Computed values

* Ba2MgTeO6 (Fm-3m): PBE enthalpy of formation -2.25 eV per atom
* trigonal HgTi2Si2N5 (P-3m1, no. 164): r2SCAN+rVV10 α_sol (flat surface) 48 %, −ε′/ε″ (633 nm) 0.49, spectral reflectance at 633 nm 52 %
* gamma-titanium aluminide (P4/mmm, no. 123), -1.5% biaxial strain in the (001) plane: revPBE frequency of the lowest Γ-point optical mode (negative values denote imaginary frequencies) 258.9 cm-1
* NiWO4 (P2/c), (001) surface, 9.8 Å film: HSEsol (remark: not the ground state) calculated band-gap energy 3.17 eV [experiment: NiWO4 (P2/c): optical gap = 3.0 eV (from a Tauc plot that assumes an indirect gap, at room temperature, by optical absorption, on a platelet of compacted powder)]
* orthorhombic SrZn2O3 (Immm, no. 71): r2SCAN CBM effective mass 0.31 m0
* 3R-CuRhO2: PBEsol elastic stiffness constant C33 424.0 GPa, elastic stiffness constant C44 27.12 GPa, polycrystalline Poisson's ratio ν (Hill average) 0.387, longitudinal sound velocity vl (polycrystalline) 5.916 km/s, polycrystalline transverse sound velocity 2.544 km/s, Debye temperature (elastic) 378.7 K
* monoclinic mercurous sulfate (P2/c, no. 13): r2SCAN+D4 crystal density 7.10 g/cc, decomposition energy ΔEd (compound minus competing phases) -70 meV per atom
* orthorhombic Na2ZnSe2 (Ibam, no. 72): an independent-particle absorption spectrum (r2SCAN+rVV10, shifted to HSE06's gap) electronic contribution to the relative permittivity at the independent-particle level 4.80, Abbe value 12.2, spread of the absorption onset energy E_onset between polarisations 0.09 eV, calculated blueshift of the optical absorption onset from the electronic band gap 0.04 eV
* tetragonal barium copper sulfur fluoride (P4/nmm, no. 129): LDA+U volume 17.9 Å^3/atom
* TiV2H6 (I4/mmm): HSE06 calculated band-gap energy 0.00 eV
* rhombohedral LiErS2 (R-3m, no. 166): HSE06 (remark: 4f levels left out) calculated smallest valence-to-conduction band separation at the same k-point 4.08 eV
* Mg3FeO4 (P-1): r2SCAN+U crystal density 4.19 g/cc